DFT results

Sr2CoZnO2S2 [P3m1]; r2SCAN meta-GGA; largest single-site spin moment (m_max) 2.488 Bohr magnetons
MnSbO₄ [Pbcn, #60]; r2SCAN+U; elastic constant C44 97.8 GPa; elastic constant C55 44.2 GPa; elastic constant C66 96.8 GPa
Mo [Im-3m], -3% uniaxial strain along [001]; DFT-LDA; near-Fermi-level density of states (DOS, window half-width ≈ 0.2 eV) 0.651 states/eV per atom; average band velocity magnitude at EF 7.840 10⁵ m/s; Drude plasma energy ħω_p averaged over directions 8.805 eV; intraband plasma frequency ωp (E ∥ ab) 8.746 eV; bare c-axis plasma frequency ωp,c 8.922 eV; bulk resistivity × MFP, directional mean 5.823 10⁻¹⁶ Ω m²; vs lab value: Mo (Im-3m): product of resistivity and mean free path = 7.7 10⁻¹⁶ Ω m² (film, 295 K, by Fuchs' model, Fuchs-Sondheimer fit of resistivity against thickness); unstrained Mo (Im-3m): plasma energy = 7.2 eV (295 K, Drude fit), plasma energy = 5.78 eV (from infrared Drude fit, optical)
SbXe₂F₉ [Cc, #9]; r2SCAN+rVV10; ΔE(VB1–VB2) 0.00 eV
InAs (001) with a Rh₂Si overlayer; r2SCAN meta-GGA; interface energy 1.11 J/m2
SrPbSn₂Se₄ [P2/m, #10]; r2SCAN+rVV10; hole effective mass along a direction 6° from [101] 0.098 m0; b-axis hole mass mh,b 0.099 m0; hole effective mass along a direction 6° from [101̄] 0.11 m0
Eu2Pd2In [C2/c]; r2SCAN meta-GGA; elastic constant C11 91.9 GPa; elastic constant C12 43.0 GPa; elastic constant C13 52.7 GPa; elastic constant C22 89.9 GPa; elastic constant C23 48.3 GPa; elastic constant C33 96.9 GPa
orthorhombic bismuth selenide [Pnma, #62], vanadium replacing Bi, site 4c at 0.34 0.25 0.96, in the growth that favours it most; r2SCAN+rVV10 with HSE06 band edges; defect formation energy of the +2 charge state for EF at the valence band edge 0.21 eV; defect formation energy of the +1 charge state for EF at the valence band edge 0.60 eV; defect formation energy of the 0 charge state for EF at the valence band edge 1.20 eV; defect formation energy of the -1 charge state for EF at the valence band edge 2.16 eV
K₄AuICl₂ [P2/m, #10]; r2SCAN+rVV10; average electron effective mass 0.61 m0
SrMoPO₂ [P4/mmm, #123]; SOGGA; ΔHf -1.54 eV/atom
FeNiZn [I4mm]; r2SCAN meta-GGA; elastic constant C11 287 GPa; elastic constant C12 56.7 GPa; elastic constant C13 130 GPa; elastic constant C33 209 GPa; elastic constant C44 110 GPa; elastic constant C66 39.7 GPa
Cd₂SrAs₂ [P3̄m1, #164]; DFT (PBEsol); lowest ω_opt(Γ) (< 0 if imaginary) 59.55 cm-1
TiCoRuSn [F4̄3m, #216]; r2SCAN meta-GGA; Fermi-level DOS projected onto Ti 3d orbitals (per eV per Ti atom) 0.47; Fermi-level DOS projected onto Co 3d orbitals (per eV per Co atom) 0.32; Fermi-level DOS projected onto Ru 4d orbitals (per eV per Ru atom) 0.37; Fermi-level DOS projected onto Sn 5s orbitals (per eV per Sn atom) 0.014; Fermi-level DOS projected onto Sn 5p orbitals (per eV per Sn atom) 0.19
Pt₂Al₃ [P3̄m1, #164]; rev-vdW-DF2; near-Fermi-level density of states (DOS, window half-width ≈ 0.4 eV) 0.198 states/eV per atom
GaAl₃N₄ [P4̄3m, #215], -0.75% biaxial strain in the (111) plane; r2SCAN-L; elastic strain energy 1.752 meV atom⁻¹; mean in-plane stress (negative in compression) -4.000 GPa
CdCo₃O₄ [R3̄m, #166]; PET-OMat-S (machine-learned potential) (remark: not the ground state; without LO-TO splitting); highest phonon wavenumber at q = 0 (without LO–TO splitting) 508 cm-1
VMnC [P4/nmm, #129]; r2SCAN meta-GGA; largest local moment 3.09 Bohr magnetons; saturation magnetic polarisation Js 0.00 T; absolute value of the spin polarization at EF 0.00 %; magnetic energy difference ΔE = E_other − EFM (lowest-energy other order) -210 meV per magnetic atom
bixbyite In2O3 [Ia-3], Si on In's site next to Sn on In's site; r2SCAN meta-GGA; association energy (> 0 is attractive) for Si_In⁺ + Sn_In⁺ → (Si_In-Sn_In)²⁺ -0.35 eV
NiWB2 [Pm]; DFT (PBEsol); near-Fermi-level density of states (DOS, window half-width ≈ 0.4 eV) 0.377 states/eV per atom; maximum zone-centre phonon frequency ω_max of the modelled cell 760.4 cm-1; ΔE_mix vs. Cmcm WB and Cmcm NiB 62.61 meV atom⁻¹
C₂₄H₁₆S₂ [P2₁/c, #14], at 1 GPa; HSE06+D3; average electron effective mass 1.93 m0
Pb2FeO5 [Cmcm]; r2SCAN+U; Fe-projected spin moment magnitude from a calculation with spin-orbit coupling 3.88 Bohr magnetons
InSn₄Bi [C2/m, #12]; r2SCAN meta-GGA; elastic constant C44 10.7 GPa; elastic constant C55 8.9 GPa; elastic constant C66 9.9 GPa; elastic constant C15 -3.2 GPa; elastic constant C25 8.1 GPa; elastic constant C35 -4.1 GPa
ZnSnAsP [I212121]; r2SCAN+SOC (remark: The undoped crystal's own electrons and holes change the coefficient by 10 μV/K or more up to 10¹⁸ per cm³ at 900 K, and the second set's often at heavier doping and lower temperature too. Those values hang on the gap, and on giving electrons and holes the same relaxation time. r2SCAN usually makes a gap too narrow. HSE06 gives these bands a gap of 1.13 eV); intrinsic Seebeck coefficient at 600 K -406 uV/K; intrinsic Seebeck coefficient at 900 K -256 uV/K
Rb₂KNpSe₄ [P2/m, #10]; r2SCAN+rVV10; Rb 4p PDOS per atom integrated over occupied states 6.0; Rb 4p-band center vs. VBM (occupied states) -10.74 eV; K 3p PDOS per atom integrated over occupied states 6.0; K 3p-band center vs. VBM (occupied states) -12.88 eV; Np 6d PDOS per atom integrated over occupied states 2.5; Np 5f PDOS per atom integrated over occupied states 3.9